Computed values

Formula; Space group; Case; Functional; Remark; Result; observed
EuY2Se4; Pnma; -; DFT-HSE06; -; calculated smallest direct gap 1.74 eV; -
cubic Sc4O; Pm-3m, No. 221; neutral O self-interstitial, 35-atom simulation cell, O-rich chemical potentials; MACE-MPA-0 (machine-learned potential); -; E_form -6.22 eV; -
Fe2Pd3Ni; C2/m; -; r²SCAN-L; -; net spin moment 1.30 μB/atom; -
trigonal TiVInC; P-3m1, No. 164; -; r²SCAN+D3(BJ); -; near-Fermi-level density of states (DOS, window half-width ≈ 0.4 eV) 0.503 states/eV per atom; -
trigonal Ta3TiC2Sn2; P3m1, No. 156; -; DFT-HSE06; -; calculated electronic band gap 0.00 eV; -
Mg3Al2Se6; R3; -; DFT-PBEsol; -; electron effective mass 0.22 m₀; -
Ba2EuNbO6; C2/c; -; r²SCAN and HSE06; -; max. polar LO freq. 754 cm^-1; -
tetragonal AgZn2InTe4 (001); I-42m, No. 121; half a plane of Zn termination above 2 Te; r²SCAN+rVV10; -; E_surf 0.47 J/m^2; -
Cs3AgAuI; I4/mmm; -; DFT-r2SCAN; -; "density 5.214 g/cm^3; ⟨dNN⟩ 3.830 Å; unit cell dimension a 6.310 Å; lattice parameter c 26.57 Å; mean nearest-neighbour (NN) distance of gold for a coordination number of 14 4.081 Å; mean nearest-neighbour (NN) distance of silver for a coordination number of 14 4.081 Å"; -
tetragonal BaYF5; P4/mmm, No. 123; biaxially strained by -0.75% in the (001) plane; r²SCAN+D3(BJ); -; volume 13.9 Å^3/atom; -
tetragonal BaMn2Si2; I4/mmm, No. 139; -; vdW-DF2; -; net spin moment 0.00 μB/atom; -
InAlP2; P-4m2; -; DFT-r2SCAN; signs depend on the cell's orientation; "electro-optic tensor element r51 1.53 pm/V; electro-optic tensor element r13 1.36 pm/V"; -
tetragonal Sr2CuAu3As4; P-4m2, No. 115; -; DFT-r2SCAN; -; N(EF) including spin-orbit coupling 0.33 per eV per atom; -
tetragonal Fe3Co4Al; P4/mbm, No. 127; -; DFT-r2SCAN; -; "maximum magnetic moment on an individual atom 3.06 μB; magnetization 1.91 T; Fermi-level spin polarization magnitude 79 %; min(E_non-FM) − EFM 199 meV per magnetic atom"; -
wurtzite-derived MgGeN2; -; Al dopant on a Mg site; r²SCAN with HSE06 band edges; further charges may be stable; "(+1/0) donor level above the valence band 4.09 eV; donor ionization energy (+1/0) 0.05 eV"; -
RbIO2F2; Pca21; -; DFT-r2SCAN; -; "I–O nearest-neighbor distance 1.78 Å; I–F nearest-neighbor distance 2.01 Å; Rb–F nearest-neighbor distance 2.82 Å"; -
CuMgZnF6; P42nm; (001) surface, ending in CuF2 over MgF2, from the bulk band edges; DFT-HSE06; -; E_vac − E_CBM 3.22 eV; -
monoclinic Ag8Mg3Ga4WF28; Pm, No. 6; -; DFT-HSE06; -; calculated electronic band gap 1.03 eV; -
amorphous Ge49Sb14Se37; -; -; r²SCAN with HSE06's shift; a learned potential made the glass; refractive index (1550 nm) 4.160; -
tetragonal PbMn4Se2Te3; I-4m2, No. 119; -; AM05; -; calculated electronic band gap 0.15 eV; -
KLiBe2As2; P-3m1; -; r²SCAN shifted to the HSE06 gap; -; "no(589 nm) 3.28; index of refraction for c-polarized light (589 nm) 2.92"; -
rock-salt PbS; -; temperature: 300, bands: hse06, carriers: holes, doping: 19; AMSET (r²SCAN's bands fitted to HSE06's, with spin-orbit coupling); -; "μh (AMSET, 300 K) 436 cm2/V·s; AMSET hole mobility along the second-best axis at 300 K 436 cm2/V·s; ratio of POP to total scattering rate for holes in the pristine crystal at T = 300 K 99 %; hole POP scattering rate at 300 K (undoped crystal) 36.1 per ps; AMSET carrier mobility at a p-type doping level of 10¹⁹ cm⁻³ and T = 300 K 927 cm2/V·s; p-type conductivity at p = 10¹⁹ cm⁻³ and 300 K (AMSET) 1484 S/cm"; hole mobility 600 cm²/(V s) (295 K)
Ca2Ag3ZnGa4; P-4m2; -; DFT-r2SCAN; -; "real dielectric function ε1(633 nm) -13; imaginary part of the relative permittivity at 633 nm 12"; -
Hg2Ta2O7; Fd-3m; -; DFT-HSE06; -; volume 13.1 Å^3/atom; -